First-principles data

When HfRh on 6H-SiC(000-1) is calculated with r2SCAN, the interface energy is 1.34 J/m².

When neutral V_Ho in HoIrPb [P-62m] is calculated with r2SCAN (remark: 4f moments left out), the change of the net moment by a vacancy is 0.00 μB.

We ran HSE06 on a F_O-N_O pair in alpha-tin(II) oxide (remark: shallow levels aren't counted) and found that its only stable charge is 0 e.

We ran r2SCAN with HSE06 band edges on V_Ba in BaZn(CO3)F2 [P63/m] (defect formation energy minimized over growth conditions) and found that its formation energy with Fermi level in mid gap is 0.12 eV.

When electrons in the conduction band of Ba3SrSn2O6 [P-3m1] is calculated with r2SCAN+SOC, the highest power factor over relaxation time (with a coefficient of at least 100 microvolt per K, 300 K) is 7.1 ×10¹⁰ W/(m K² s).

When Eu2ZnP2 [Cmc21] is calculated with r2SCAN, the volume is 23.5 Å³ per atom. Measurements on it find a volume of 24.29 Å³/atom (200 K, diffraction).

We ran SevenNet-l3i5 (machine-learned potential) on YCo2SiAs [I4mm] (on the lattice of YCo2SiP) and found that its lowest optical phonon at the zone centre (negative if imaginary) is 157.7 cm⁻¹.

When SrCaPdGa [Amm2] is calculated with r2SCAN (remark: metallic, and in good metals electrons carry most of the heat), the electronic thermal conductivity by Wiedemann Franz at 300 K is 30 W/(m K), the bulk over shear modulus is 2.11, the longitudinal sound speed is 3.50 km/s, the transverse sound speed is 1.89 km/s, the mean sound speed is 2.11 km/s, the Debye temperature is 207 K and the minimum lattice thermal conductivity is 0.44 W/(m K).

When Fm-3m Cs2PbCl6(110) on Fm-3m Cs2SnCl6(110), fit 2 is calculated with r2SCAN+rVV10, the work of separation is 0.409 J/m², the shortest distance across is 3.64 Å and the interface dipole is -9.74e-06 eV.

When a (001)-oriented surface of CoSeS [P213] (11.1 Å slab) is calculated with r2SCAN, the mean distance to the nearest neighbour is 2.272 Å, the distance between the film's outermost nuclei is 9.984 Å and the shortest distance between two atoms is 2.203 Å.

When Sc4PdAl [F-43m] is calculated with r2SCAN, the states at the Fermi level per eV per atom of its element (Sc 3d) is 0.92, the states at the Fermi level per eV per atom of its element (Pd 4d) is 0.088 and the states at the Fermi level per eV per atom of its element (Al 3p) is 0.29.

We ran r2SCAN+rVV10 on a (100)-oriented surface of La4GeSe3 [I4/mmm] (La4GeSe3-terminated, with La4GeSe3 beneath) and found that its outer atoms move out from slab middle (La) is -0.13 Å, its outer atoms move out from slab middle (Se) is 0.08 Å and its outer atoms move out from slab middle (Ge) is 0.00 Å.

When AsP3 [R3] is calculated with rSCAN, the calculated band gap is 1.26 eV.

When Rb3HCl2 [P-3m1] is calculated with r2SCAN+rVV10, the calculated band gap is 3.75 eV.

When CsErHgS3 [Cmcm] is calculated with r2SCAN+rVV10, the volume is 27.6 Å³ per atom.

We ran r2SCAN on FeRh2B [Pnma] and found that its resistivity times mean free path along worst axis is 26.4 ×10⁻¹⁶ Ω m² and its spin polarisation of current is 44 %.

When GePb3C3Sn [Amm2] is calculated with r2SCAN, the lowest optical phonon at the zone centre (negative if imaginary) is 30.92 cm⁻¹.

When FrLi3Cl4 [Cmcm] is calculated with r2SCAN, the field gradient Vzz (Fr) is 17.7 ×10²¹ V/m² and the field gradient's asymmetry (Fr) is 0.01.

We ran r2SCAN+rVV10 with HSE06 band edges on a cubic SiC2N4(110)/cubic ZnSe(110) heterostructure and found that its valence offset (film less substrate) is -0.811 eV and its conduction offset (film less substrate) is 2.41 eV.

We ran HSE06+SOC on hexagonal hafnium diboride and found that its undoped conductivity over relaxation time (300 K) is 500 ×10¹⁸ per Ω m s, its undoped conductivity over relaxation time (600 K) is 490 ×10¹⁸ per Ω m s and its undoped conductivity over relaxation time (900 K) is 490 ×10¹⁸ per Ω m s.

When CsRb2PuBr5 [Immm] is calculated with r2SCAN+rVV10, the net moment is 0.67 μB per atom.

We ran r2SCAN on Mo3Pd2N [P4132] and found that its plasma energy is 1.5 eV, its root mean square Fermi speed is 0.21 ×10⁶ m/s, its coupling weighted logarithmic mean phonon energy is 22 meV, its coupling weighted root mean square phonon energy is 28 meV, its lambda times mean square phonon energy is 200 meV² and its phonon energy below which half of lambda lies is 22 meV.

When MgTiIrGa [F-43m] is calculated with r2SCAN, the bulk over shear modulus is 3.09, the longitudinal sound speed is 4.82 km/s, the transverse sound speed is 2.29 km/s, the mean sound speed is 2.58 km/s, the Debye temperature is 309 K and the minimum lattice thermal conductivity is 0.85 W/(m K).

We ran LDA on Mn2PtCu8 [C2/m] (remark: not the ground state) and found that its net moment is 0.69 μB per atom.

We ran r2SCAN+DMFT at 600 K with U = 6.9 eV, J = 0.87 eV and a fixed double counting, paramagnetic on Ta4Nb2Mn7 [R-3m] (u: 6.9, j: 0.87, double counting: fixed, bands: r2scan, kelvin: 600) and found that its paramagnet's gap by DMFT is 0.0 eV and its paramagnet's largest lasting local moment along one axis by DMFT is 1.32 μB.

When Cu3Co [Pmmm] is calculated with SevenNet-0 (machine-learned potential), the energy of formation is 0.12 eV per atom.

When Sn_Ta in Mg2TaN3 [C2/m] (1 of 6 replaced) is calculated with r2SCAN+D3(BJ)-ATM, the substitution energy is 5.92 eV.

We ran r2SCAN+U on Ca3Y9Al18CrSiO48 [P1] and found that its electrons per atom (filled shells, Y 4d) is 1.1, its band centre from the valence band top (filled shells, Y 4d) is -2.44 eV, its electrons per atom (filled shells, Al 3p) is 0.7, its band centre from the valence band top (filled shells, Al 3p) is -3.21 eV, its electrons per atom (filled shells, Cr 3d) is 3.9 and its band centre from the valence band top (filled shells, Cr 3d) is -3.74 eV.

When electrons in the conduction band of Mg4Te3S [Pmn21] is calculated with HSE06+SOC, the highest power factor over relaxation time (with a coefficient of at least 100 microvolt per K, 600 K) is 5.2 ×10¹⁰ W/(m K² s).

We ran r2SCAN+rVV10 on W_Mo in MoVSe2Te2 [P3m1] (1 of 4 replaced) and found that its density of states within about 0.4 eV of the Fermi level is 0.228 states/eV per atom, its spin polarisation near the Fermi level is 13.76 %, its net spin moment of the cell is 3.959 μB and its largest spin moment on one atom is 1.125 μB.

When BaSr2AlO4F [I4/mcm] is calculated with r2SCAN, the energy above hull is 0.0 meV/atom, the cohesive energy is 5.75 eV/atom and the density is 5.26 g/cm³.

We ran r2SCAN on TiCoIn [P-62m] and found that its net moment is 0.05 μB per atom.